DFT results

[r²SCAN] MgNi7P2 (I4/mmm): bulk resistivity times mean free path along the axis where the product is largest = 14.9 ×10⁻¹⁶ Ω m²
[r²SCAN] o-MgB12C2, (0 1 0) surface, top layer a half-occupied layer of Mg, then BC, from the bulk band edges: surface ionization potential (IP) = 5.23 eV
[r²SCAN] rhombohedral cadmium oxide (CdO) (R3m), -2% uniaxial strain along [0001] (remark: without LO-TO splitting): highest optical phonon frequency at Γ = 452 cm-1 [experimental value: unstrained CdO (rocksalt, Fm-3m): highest zone-centre phonon 262 cm⁻¹ (infrared measurements)]
[r²SCAN] Sr2CaZn2 (P4/mbm): elastic constant C11 = 37.8 GPa, elastic constant C12 = 15.7 GPa, elastic constant C13 = 21.6 GPa, elastic constant C33 = 31.7 GPa, elastic constant C44 = 15.1 GPa, elastic constant C66 = 9.9 GPa
[GGA-PBEsol] tetragonal CaMgPb2P4 (I-4), 3 + 3 superlattice: hole eff. mass (directional harmonic avg.) = 0.331 m_0
[r²SCAN] orthorhombic Ti6Fe5Ir (Immm): bulk resistivity times mean free path along the axis where the product is largest = 18.6 ×10⁻¹⁶ Ω m², charge-current spin polarization Pj = 65 %
[r2SCAN+rVV10] triclinic Ag2Te2Se (P-1): elastic constant C44 = 20.4 GPa, elastic constant C55 = 12.7 GPa, elastic constant C66 = 18.6 GPa, elastic constant C14 = -2.8 GPa, elastic constant C15 = -3.9 GPa, elastic constant C16 = 3.9 GPa
[r²SCAN] Dy2O2Te (I4/mmm): optical dielectric constant = 6.35, lattice contribution to the permittivity ε_latt = 15.8, index of refraction = 2.52, n_max − n_min = 0.301, electronic zero-frequency reflectivity R(0) = 0.186, electronic polarisability = 14.6 Å³ per formula unit
[r²SCAN] trigonal CaPdIrO6 (P-31c), at 300 K: lattice thermal conductivity κL of an individual 100 nm crystallite along the a axis = 8.6 W/(m K), lattice contribution to the thermal conductivity along b within one grain of size 100 nm = 8.6 W/(m K), c-axis lattice thermal conductivity of a single 100 nm grain = 2.9 W/(m K)
[r2SCAN+rVV10] Cu2P8Se3I2 (Pbcm): density of states effective mass of holes = 6.1 m_0, hole effective density of states (Nv) at room temperature = 3.8e+20 cm^-3, valence-band separation Ev1 − Ev2 = 0.00 eV
[r²SCAN] tetragonal CeW2Si2C (P4/mmm): mean Bader charge on cerium atoms = 1.54 e, mean Bader charge on tungsten atoms = 0.67 e, mean Bader charge on silicon atoms = -0.63 e, mean Bader charge on carbon atoms = -1.62 e
[GGA-PBEsol] tetragonal GaAl2PAs2 (I-4m2): bulk modulus = 76 GPa
[r²SCAN] monoclinic Ce3EuErN5 (Cm) (remark: 4f moments left out; the magnetic order is undecided): net magnetic moment μ = 0.85 μ_B/atom
[GGA-PBEsol] BeCdGe2As4 (I-4): single-crystal elastic constant C13 = 49.43 GPa, single-crystal elastic constant C33 = 103.6 GPa, single-crystal elastic constant C44 = 49.44 GPa, VRH Poisson's ratio = 0.260, polycrystalline P-wave velocity = 4.724 km/s, isotropic aggregate VS = 2.691 km/s
[r2SCAN+rVV10 with HSE06 band edges] cubic NaPrTe2 (Fd-3m), Mg incorporated on the Na sublattice, in the growth that favours it most: defect formation energy E^f for a mid-gap Fermi level = -0.22 eV
[r²SCAN] Y2InGa2P5 (I4mm): near-Fermi-level density of states (DOS, window half-width ≈ 0.2 eV) = 0.309 states/eV per atom
[r2SCAN shifted to the HSE06 gap] triclinic NaGaSn2F8 (P-1): refractive index at 589 nm in a direction 20° from the a axis = 1.64, RI at 589 nm (vibration direction 24° from b) = 1.67, n (λ = 589 nm, E nearly ⊥ ab) = 1.85
[r²SCAN] tetragonal Sc5Co2Ag (I4/mcm): avg. Bader vol. (Sc) = 13.4 Å³, avg. Bader vol. (Co) = 26.3 Å³, avg. Bader vol. (Ag) = 32.9 Å³
[rVV10] monoclinic ScTeBr (C2/m) (remark: without LO-TO splitting): highest optical phonon frequency at Γ = 275 cm-1
[r2SCAN+rVV10 with HSE06 band edges] InGa3N4 (010) [wurtzite (11-20)]/Ag2SeO4 (001) heterojunction: valence-band edge of InGa3N4 above that of Ag2SeO4 = 0.56 eV, conduction-band edge of InGa3N4 above that of Ag2SeO4 = 0.71 eV
[r2SCAN+DMFT at 600 K with a fixed double counting] hexagonal iron trigallide (FeGa3) (P63/mmc), double counting: fixed, kelvin: 600: magnetic-ion share of the DMFT DOS at the gap edge where that share is smaller (0 if gapless or if a wide band sets the gap) = 0.00 %
[r²SCAN] orthorhombic FeAl6 (Cmcm), (1 1 0) surface, top layer Al, then 2 Al: scalar surface stress ½ Tr f (positive if tensile) = 2.9 N/m
[r²SCAN] RbSmGaH7 (P21/c) (remark: 4f levels left out): computed smallest direct gap = 2.34 eV
[r²SCAN] monoclinic Ag2Mg2AsO6 (C2/m): net magnetization = 0.073 T, degree of spin polarisation at the Fermi energy = -15 %
[r2SCAN with spin–orbit coupling] RhSeF (P3m1), electrons (remark: The undoped crystal's own electrons and holes change the coefficient by 10 μV/K or more up to 10¹⁸ per cm³ at 900 K, and the second set's often at heavier doping and lower temperature too. Those values hang on the gap, and on giving electrons and holes the same relaxation time. r2SCAN usually makes a gap too narrow. HSE06 gives these bands a gap of 1.67 eV): maximum PF/τ at room temperature = 11 ×10¹⁰ W/(m K² s), maximum PF/τ at 600 K = 44 ×10¹⁰ W/(m K² s), maximum PF/τ at 900 K = 80 ×10¹⁰ W/(m K² s)
[SG4] monoclinic Ge4SeTe3 (Cm): bulk modulus = 49 GPa
[r²SCAN] tetragonal Pt3Ga (I4/mcm): unscreened Drude plasma frequency ħω_p = 4.05 eV, percentage of solar radiation absorbed by an opaque slab = 40 %, visible light transmittance of a 10 nm film = 12 %, average interband ε₂ between 800 and 2500 nm = 40
[r2SCAN+SOC] tetragonal CoNi4 (I4/m): near-Fermi-level density of states (DOS, window half-width ≈ 0.2 eV) = 1.161 states/eV per atom, largest on-site spin moment = 1.965 Bohr magnetons, largest single-atom μ_orb (magnitude) = 0.078 Bohr magnetons
[r2SCAN+U] monoclinic CaFeP2O7 (P21/c): main component Vzz of the EFG tensor at Ca = 4.03 ×10²¹ V/m², EFG asymmetry parameter η at the Ca site = 0.21, magnitude of CQ(Ca) = 3.97 MHz, highest nuclear quadrupole resonance frequency of calcium = 0.848 MHz, main component Vzz of the EFG tensor at Fe = 17.6 ×10²¹ V/m², EFG asymmetry parameter η at the Fe site = 0.16
[AFQMC on cohesion (with the RPA's size correction)] hexagonal NaCaP (P-62m): auxiliary-field QMC cohesive energy E_coh = 3.05 eV per atom, ratio of the correlation contribution to the total cohesive energy = 41 %
[r2SCAN+rVV10] MnTe (P21/m): effective mass of electrons in the layer plane = 1.7 m_0, n-type DOS effective mass = 2.1 m_0, effective density of states in the conduction band at room temperature = 7.6e+19 cm^-3, energy separation to the next conduction band of the same spin = 0.30 eV, hole effective mass = 0.63 m_0, hole eff. mass (in-plane) = 0.44 m_0 [experimental value: MnTe (hexagonal, P63/mmc): hole mass 0.3 m_e (single crystal, 6e+18 carriers per cm³, 100 K, p-type, from thermopower and resistivity)]
[GLLB-SC] trigonal Sr2PbSe3 (P-3m1): computed direct gap Eg,dir = 3.132 eV